1. GaZnCuTi [No. 47]: r²SCAN hull distance 56 meV atom⁻¹, cohesive energy 3.50 eV atom⁻¹, D(E$_F$) 0.57 per eV per atom, bare Sommerfeld coefficient 5.36 mJ/(mol K²), ρ 7.23 g/cc
2. Ce6PaS12 [R-3]: r2SCAN+rVV10 hull distance 20 meV atom⁻¹, cohesive energy 5.93 eV atom⁻¹, D(E$_F$) 1.06 per eV per atom, bare Sommerfeld coefficient 47.5 mJ/(mol K²), ρ 4.83 g/cc, energy of formation including the spin-orbit interaction -2.254 eV atom⁻¹
3. GaPtSc [No. 62]: r²SCAN hull distance 0.0 meV atom⁻¹, cohesive energy 5.33 eV atom⁻¹, D(E$_F$) 0.43 per eV per atom, bare Sommerfeld coefficient 3.06 mJ/(mol K²), ρ 9.93 g/cc, energy of formation including the spin-orbit interaction -1.144 eV atom⁻¹
4. Ni$_{13}$In$_9$:Cu,Al (4 Cu_Ni per 13 Ni sites, 4 Al_In per 9 In sites): r²SCAN volume change relative to the constituent elements -10.4 %, ΔH$_f$ -0.272 eV/atom, energy relative to the lowest-energy decomposition products 0.076 eV/atom
5. In$_3$BiTe$_6$ [No. 11]: PET-MAD, harmonic, at constant volume, on a structure that the potential relaxed and DFT didn't constant-volume heat capacity C$_V$ at 298 K (MLIP, harmonic approximation) 244 J/(mol K)
6. (100) CuRu$_2$O$_6$ surface [No. 136], 4.5 Å film: PBEsol+DMFT linear specific heat coefficient γ 46.953 mJ/(mol K²)
7. Co$_8$V$_3$Ti [No. 115]: PBEsol+DMFT linear specific heat coefficient γ 99.46 mJ/(mol K²)
8. hexagonal MoP, +1% biaxial strain in the (0001) plane: PBEsol+DMFT linear specific heat coefficient γ 2.144 mJ/(mol K²) [lab value: MoP (P-6m2): Sommerfeld coefficient = 2.38 mJ/(mol K²) (from the heat capacity, on a single crystal)]
9. MgPd2Zn2Ga2 [R-3m]: r²SCAN hull distance 39 meV atom⁻¹, cohesive energy 3.09 eV atom⁻¹, D(E$_F$) 0.22 per eV per atom, bare Sommerfeld coefficient 3.64 mJ/(mol K²), ρ 7.68 g/cc
10. D019 Fe3Ga [P63/mmc], -1% biaxial strain in the (0001) plane: PBEsol+DMFT linear specific heat coefficient γ 76.96 mJ/(mol K²)
11. MnAgOTe [No. 129]: r²SCAN hull distance 81 meV atom⁻¹, cohesive energy 3.75 eV atom⁻¹, D(E$_F$) 0.22 per eV per atom, bare Sommerfeld coefficient 2.12 mJ/(mol K²), ρ 6.40 g/cc, energy of formation including the spin-orbit interaction -0.941 eV atom⁻¹
12. PtPd$_{12}$Sb$_3$ [No. 123]: r²SCAN hull distance 34 meV atom⁻¹, cohesive energy 4.21 eV atom⁻¹, D(E$_F$) 0.30 per eV per atom, bare Sommerfeld coefficient 11.4 mJ/(mol K²), ρ 11.97 g/cc, energy of formation including the spin-orbit interaction -0.296 eV atom⁻¹
13. Cr$_2$B [No. 140], at 3 GPa: PBEsol+DMFT linear specific heat coefficient γ 7.971 mJ/(mol K²) [lab value: Cr2B (Fddd): Sommerfeld coefficient = 11.1 mJ/(mol K²) (from 2 to 10 K, from the heat capacity, on a polycrystal)]
14. Co$_2$TiAs$_2$ [No. 164]: PBEsol+DMFT linear specific heat coefficient γ 14.265 mJ/(mol K²)
15. Ga$_3$Zr [No. 221]: r2SCAN, harmonic, at constant volume C$_v$ (r2SCAN, harmonic, T = 298 K) 95.6 J/(mol K)
16. AgSbS [No. 62]: r2SCAN+rVV10 isochoric heat capacity C$_V$ at T = 50 K 33.9 J/(mol K), isochoric heat capacity C$_V$ at T = 100 K 52.2 J/(mol K), isochoric heat capacity C$_V$ at T = 200 K 66.6 J/(mol K), isochoric heat capacity C$_V$ at T = 298 K 70.8 J/(mol K), isochoric heat capacity C$_V$ at T = 600 K 73.8 J/(mol K), isochoric heat capacity C$_V$ at T = 1000 K 74.4 J/(mol K)